Computed values

* orthorhombic PtAlSi (Pnma): r2SCAN share of sunlight that a flat surface absorbs 33 %, plasmonic quality −ε1/ε2 at 633 nm 1.51, reflectance at 633 nm 68 %, transmittance of daylight through a film 10 nm thick 65 %
* hexagonal ordered Si0.5Sn0.5 (P6_3mc), (0001) biaxial strain, ε = +1.5%: AM05 energy relative to the unstrained cell 4.714 meV/atom, mean in-plane stress, positive in tension 1.907 GPa
* tetragonal SrHg2IF (P4/nmm): r2SCAN least plasma energy over polarisations 0.01 eV, share of sunlight that a flat surface absorbs 72 %, plasmonic quality −ε1/ε2 at 1064 nm 0.00, reflectance at 1064 nm 16 %, contrast of the reflectance between polarisations at 1064 nm 9 points
* MoSe2 (P63/mmc): HSE06+D3 theoretical least direct gap 2.01 eV, density 7.47 g/cm³; vs lab value: smallest direct gap = 1.69 eV (2H, single crystal, 77 K, A exciton series limit, E perpendicular to c, exciton absorption series), density = 6.9 g/cm³ (2H)
* Cs4Zr3Se14 (C2/c): r2SCAN+rVV10 density 4.73 g/cm³, energy above competing phases -41 meV/atom, cohesive energy 4.04 eV/atom
* YCl3, sheet: PBE electron effective mass 2.86 electron masses
* AlB2-type ZrB2 (P6/mmm): PBE volume 10 Å³ per atom; vs lab value: volume = 10.18 Å³/atom (diffraction)
* orthorhombic Re2Ni2BeSi (Cmcm): r2SCAN density 13.10 g/cm³, cohesive energy 5.86 eV/atom, states at Fermi level 0.60 per eV per atom